Computed values

Formula	Symmetry	measured	Method	Formation energy [eV atom⁻¹]
demicheleite-(I) (BiSI)	Pnma	formation enthalpy -121.2 kJ/mol (powder, 298 K, EMF with an ionic-liquid electrolyte)	OFR2	-0.46
ordered CuBr1.5Cl0.5	Pm	-	rVV10	-0.59
NaCu2ZrCl8	P-1	-	r2SCAN+rVV10	-1.55
Ni6TaTi	P-6m2	-	r2SCAN	-0.39
Ni9Cr2Sb	P4/mmm	-	r2SCAN	-0.01
Ba2GeO4	P21/c	-	r2SCAN	-2.72
Cs2PbClI5	I4mm	-	PBEsol	-1.10
AgBi3	Imm2	-	r2SCAN+rVV10	0.16
Cu(NH3)5F2·NH3	P21	-	r2SCAN+rVV10	-0.59
Ni2AgSn	P63/mmc	-	BEEF-vdW	0.01
ErNiSb2	P4/nmm	-	r2SCAN	-0.72
PdCuRbF5	Imma	-	r2SCAN+U	-2.04
AlY4SbS9	Aea2	-	r2SCAN	-1.88
C10H16N2O3Se4	C2/c	-	SCAN+rVV10	-0.14
Pd2Rh3Mo3	Immm	-	r2SCAN	-0.11
Bi2HgK2Cs2	R-3m	-	r2SCAN+rVV10	-0.48
Cu2SrGeO4	I-42m	-	r2SCAN	-1.66
Cu3Ag	Pmmn	-	PET-OMAD-S (machine-learned potential)	0.05
Tl2YBa	P4/mmm	-	r2SCAN	-0.49
RuWV6	P4/mmm	-	PBEsol	-0.18
CrB-type NbB	-	-	SCAN	-0.80
AlLaTe2	Pm	-	r2SCAN+rVV10	-1.23
CdB2GeO6	R-3	-	r2SCAN	-2.17
Heusler AlZrNi2	-	-	PBE	-0.61
Cd4PbS5	Imm2	-	r2SCAN	-0.71
Tl2NiBr6	Fm-3m	-	r2SCAN+U+rVV10	-0.56
Cu2LiSb2	I4/mmm	-	PBEsol	-0.05
AlPdF6	C2/m	-	RPA@r2SCAN	-2.41
ZnMg2Cl6	P-31m	-	r2SCAN+rVV10	-1.95
TlCu4F7	Immm	-	r2SCAN	-1.61
FeTe	P2/c	-	r2SCAN	-0.10
SnLa4Te4	C2/m	-	r2SCAN	-1.67